First-principles data

tetragonal Co₈Si (I4/mmm) by r2SCAN → volume 10.8 A^3/atom
trigonal Re₂AgB₃ (P-3m1), no spin by r2SCAN+rVV10 → volume 10.9 A^3/atom
hexagonal Zr₃TeSe₂ (P-6m2) by r2SCAN → volume 21.4 A^3/atom
orthorhombic Y₃MnO₆ (Cmc2₁) by r2SCAN+U → volume 13.0 A^3/atom
cubic Sr₂NiO₄ (Fd-3m) by r2SCAN → volume 15.2 A^3/atom
MgGaAlSi10O24 (P1) by PBEsol → volume 20.7 A^3/atom
hexagonal Cu₃SeS (P6₃mc) by r2SCAN → volume 16.9 A^3/atom
hexagonal ZrAu₂Al (P6₃/mmc), -2.4% biaxial strain in the (0001) plane by EAM (force field) → volume 19.7 A^3/atom
monoclinic Au₉Sn (C2/m) by SevenNet-l3i5 (machine-learned potential) → volume 18.8 A^3/atom
orthorhombic Cs₃SnF₅ (Ibam) by r2SCAN → volume 26.5 A^3/atom
orthorhombic MgGeS₃ (Pnma) by MACE-MPA-0 (machine-learned potential) → volume 18.7 A^3/atom
trigonal TaNbCo₄ (P-3m1) by PBEsol → volume 12.2 A^3/atom
rhombohedral Y₂CBr₂ (R-3m) by LDA → volume 22.2 A^3/atom
monoclinic FeSi (P2₁/c), +0.8% uniaxial strain along [100] by PBEsol → volume 10.8 A^3/atom
trigonal MgAgB (P-3m1) by r2SCAN → volume 13.9 A^3/atom
tetragonal ScZrAl (P4/nmm) by r2SCAN → volume 21.0 A^3/atom
monoclinic La₄PCl₅ (C2/m) by r2SCAN+rVV10 → volume 29.6 A^3/atom
tetragonal IrCu (P4/nmm) by r2SCAN → volume 13.0 A^3/atom
triclinic C₁₀H₂F₄O₂S (P-1), at 1 GPa by r2SCAN+D3(BJ) → volume 10.9 A^3/atom [observed: C10H2F4O2S (P-1) at ambient pressure: volume 11.88 Å³/atom (120 K, diffraction)]
monoclinic PdNb₂O₆ (C2/c) by r2SCAN → volume 13.1 A^3/atom
triclinic C₁₃H₁₅Cl₂NO₂ (P-1) by r2SCAN+rVV10 → volume 10.0 A^3/atom
cubic Sr₆NbO₈ (Fm-3m) by r2SCAN → volume 17.2 A^3/atom
Fe6Co (R-3m) by r2SCAN → volume 11.5 A^3/atom
rhombohedral CsYSSe (R3m) by PBEsol → volume 29.7 A^3/atom